* Cs₃SbF₆ (R3): r2SCAN meta-GGA computed direct gap Eg^dir 5.13 eV, computed SOC-corrected band gap 4.97 eV
* HgAlCl₄ (P1̄): HSE06 hybrid DFT computed direct gap Eg^dir 3.95 eV, computed SOC-corrected band gap 3.84 eV, computed SOC-corrected minimum direct gap 3.95 eV
* BeZnSn₂As₄ (I4̄2m): HSE06 hybrid DFT computed direct gap Eg^dir 0.94 eV, computed SOC-corrected band gap 0.70 eV, ρ_calc 5.35 g/cc, E_hull (compound itself excluded from the hull) 4 meV/atom
* Sr₂PbO₄ (strontium orthoplumbate) (Pbam): HSE06 hybrid DFT computed direct gap Eg^dir 2.84 eV, computed SOC-corrected band gap 2.64 eV, computed SOC-corrected minimum direct gap 2.84 eV; vs measured: optical gap 1.75 eV (roughly, at room temperature, by diffuse reflectance, on a powder), band gap 1.75 eV (orthorhombic Pbam, powder, 300 K, UV-Vis diffuse reflectance)